Computed values

compound & space group & theory & remark & compression modulus [GPa] & expt. \\
\hline
Sr$_{2}$Co$_{2}$P$_{2}$N & C2/m & DFT-r2SCAN & - & 76 & - \\
Sc$_{4}$NiRu & P4/mmm & DFT-r2SCAN & - & 81 & - \\
SrNbSe3 & Pm-3m & BLYP & - & 61 & - \\
cubic SrNiO$_{3}$ & - & r²SCAN+U & - & 139 & - \\
TiRuCoP$_{2}$ & I$\bar{4}$m2 & PET-OMat-S (machine-learned potential) & - & 190 & - \\
Ta2Nb2C3 & C2/m & DFT-r2SCAN & - & 267 & - \\
Sc$_{2}$FeAl$_{4}$Si$_{2}$ & I4/mmm & DFT-r2SCAN & - & 103 & - \\
Ra$_{5}$BiSc$_{2}$O$_{7}$ & P4/mmm & DFT-r2SCAN & - & 69 & - \\
Sr$_{3}$(BO$_{3}$)As & P6$_{3}$/mmc & DFT-r2SCAN & - & 60 & - \\
CrTeI & P3m1 & r²SCAN+rVV10 & - & 26 & - \\
Cr2SiO4 & Fddd & DFT-r2SCAN & - & 118 & bulk modulus = 93.7 GPa (single crystal, high-pressure single-crystal X-ray diffraction to 9.22 GPa) \\
CSi$_{3}$ & P$\bar{4}$m2 & MACE-MPA-0 (machine-learned potential) & doubtful: it relaxed to a cell whose proportions differ from the given one's by over 8% & 110 & - \\
Ca$_{3}$Be$_{2}$Ge$_{4}$ & C2/m & DFT-r2SCAN & - & 64 & - \\
Pd6ZnIn5 & Immm & DFT-r2SCAN & - & 135 & - \\
half-Heusler TiIrAs & F-43m & DFT-r2SCAN & - & 185 & - \\
wurtzite AgBr & - & DFT-r2SCAN & - & 32 & AgBr (rock salt, Fm-3m): bulk modulus = 40.6 GPa (298 K, adiabatic, ultrasonic pulse) \\
LaMn$_{2}$PN & Cmcm & DFT-r2SCAN & - & 108 & - \\
CuZn2AlTe4 & I-4 & r²SCAN+rVV10 & - & 55 & - \\
La(CN$_{2}$)F & P2$_{1}$/m & DFT-r2SCAN & - & 92 & - \\
V$_{4}$Se$_{3}$S & Pm & PET-OMat-S (machine-learned potential) & - & 81 & - \\
CaCdGe & P-62m & DFT-r2SCAN & - & 56 & - \\
C49 TiSi$_{2}$ & - & DFT (LDA) & - & 148 & TiSi2 (Fddd): bulk modulus = 148.9 GPa (single crystal, Hill average of Nakamura's measured elastic constants) \\
AsTe$_{3}$ & Cmmm & r²SCAN+rVV10 & - & 63 & - \\
SrAgAuZn$_{2}$ & Imm2 & DFT-r2SCAN & - & 64 & - \\